DFT results

1. amorphous Ta44Ti30Si21La5 oxide: r2SCAN+rVV10 (remark: a learned potential made the glass) ρ 5.58 g cm⁻³
2. tetragonal FeBaSi4O10 (space group P4/ncc, #130): optB86b-vdW local spin moment on Fe 3.32 μB
3. Y2NiZn (space group P21/m), -1.6% uniaxial strain along [001]: r2SCAN largest Y–ligand distance in the first coordination shell 3.112 Å, average Poisson strain 0.563 %
4. monoclinic Ga5Ni6 (space group C2/m, #12): r2SCAN shortest Ni–Ga distance 2.35 Å, d_NN(Ni–Ni) 2.46 Å
5. orthorhombic Al3GaN3P (space group Amm2, #38), point defect Va_{P}^{×}, 64-atom host supercell: LDA (remark: doubtful: the moment doesn't fit the electron count, so bands are partly filled on this k-mesh) net spin magnetisation per cell 0.753 μB, largest atomic spin magnetic moment 0.108 μB
6. Ti2VO6 (space group Pnnm): r2SCAN+U vibrational contribution to the free energy at 50 K 74 meV/atom, vibrational contribution to the free energy at 100 K 73 meV/atom, vibrational contribution to the free energy at 200 K 66 meV/atom, vibrational contribution to the free energy at 298 K 53 meV/atom, vibrational contribution to the free energy at 600 K -21 meV/atom, vibrational contribution to the free energy at 1000 K -175 meV/atom
7. tetragonal Mn5MoNb4 (space group P4/mmm, #123): r2SCAN formation energy per atom 0.08 eV/atom
8. monoclinic Sc2SrF8 (space group C2/m, #12): r2SCAN wavenumber of the most intense infrared band 315 cm^-1, intensity of the strongest infrared line 1047 km/mol, total infrared intensity 4185 km/mol, maximum polar-mode LO frequency ω_LO 574 cm^-1
9. tetragonal Ni5GeS2 (space group I4/mmm, #139), two-dimensional crystal, thickness of 2 layers: rVV10 cleaving energy 0.57 J m-2
10. monoclinic InAl2 (space group C2/m, #12): PBEsol minimum optical phonon frequency ω_min at the Γ point (imaginary modes negative) 76.06 cm^-1
11. tetragonal hafnium germanate (HfGeO4) (space group P4/nbm, #125), (100) surface plane, 7.6-Å-thick slab: PBEsol calculated lowest direct bandgap 3.617 eV
12. Y2In2Al (space group C2/m): r2SCAN rigidity modulus 38.3 GPa, E-modulus 96.6 GPa, Poisson ratio 0.26, mass density 5.72 g cm⁻³, bulk modulus 67.0 GPa, universal anisotropy index A^U 0.76
13. orthorhombic Cr2CaS4 (space group Imma, #74): r2SCAN formation energy relative to the convex hull 51 meV/atom, cohesive energy per atom 4.38 eV/atom, mass density 3.31 g cm⁻³
14. triclinic OsCuLaSrO6 (space group P1, #1): r2SCAN atomic volume 12.4 Å³ per atom
15. orthorhombic Ga2AuSrGe (space group Imm2, #44): r2SCAN average Bader charge of Sr 1.42 e, average Bader charge of Au -1.13 e, average Bader charge of Ga -0.02 e, average Bader charge of Ge -0.26 e
16. monoclinic MgCaSr2Se4 (space group P2/m, #10), n-type conduction: r2SCAN with spin–orbit coupling Seebeck coefficient S at T = 600 K and doping concentration 1e+18 cm⁻³ -575 μV K⁻¹, Seebeck coefficient S at T = 600 K and doping concentration 1e+19 cm⁻³ -378 μV K⁻¹, Seebeck coefficient S at T = 600 K and doping concentration 1e+20 cm⁻³ -195 μV K⁻¹, Seebeck coefficient S at T = 600 K and doping concentration 1e+21 cm⁻³ -65 μV K⁻¹
17. Nb2VO6 (space group C2/m): PBEsol atomic volume 12.1 Å³ per atom
18. defect chalcopyrite zinc gallium telluride: r2SCAN+rVV10 electric field gradient V_zz at Zn 0.104 ×10²¹ V/m², Zn quadrupolar asymmetry parameter η_Q 0.00, abs(C_Q) for Zn 0.308 MHz, highest zero-field quadrupole resonance frequency of the Zn nuclei 0.092 MHz, electric field gradient V_zz at Te -29.8 ×10²¹ V/m², Te quadrupolar asymmetry parameter η_Q 0.55
19. monoclinic Ag2SiS3 (space group P2_1/c, #14): r2SCAN elastic stiffness constant C44 15.4 GPa, elastic stiffness constant C55 14.3 GPa, elastic stiffness constant C66 14.8 GPa, elastic stiffness constant C15 5.3 GPa, elastic stiffness constant C25 4.0 GPa, elastic stiffness constant C35 1.0 GPa
20. I-copper tungsten sulfide, point defect Cu_{i}: r2SCAN+rVV10 with HSE06 band edges trap level E_t − E_v (0/+) 1.75 eV, trap depth E_c − E_t (0/+) 0.58 eV
21. ThCr2Si2-type Ni2KSe2 (space group I4/mmm, #139), double counting: fixed, kelvin: 600: r2SCAN+DMFT at 600 K with a fixed double counting, paramagnetic DMFT spectral gap in the paramagnetic state 0.0 eV; vs measured: Ni2KSe2 (I4/mmm): band gap = 0 eV (metallic, no gap)
22. rhombohedral IrNp3Rb2O12 (space group R-3m, #166): r2SCAN density of states at the Fermi level with spin-orbit coupling 0.14 per eV per atom
23. HgMnI2 (space group R-3m): r2SCAN+U+rVV10 calculated minimum vertical gap between the valence and conduction bands 2.82 eV, calculated fundamental gap including spin–orbit effects 2.41 eV
24. trigonal Rb2PtO6H6 (space group P-3, #147): r2SCAN+rVV10 electron effective mass in the ab plane 3.1 m_0, electron effective mass along c 8.7 m_0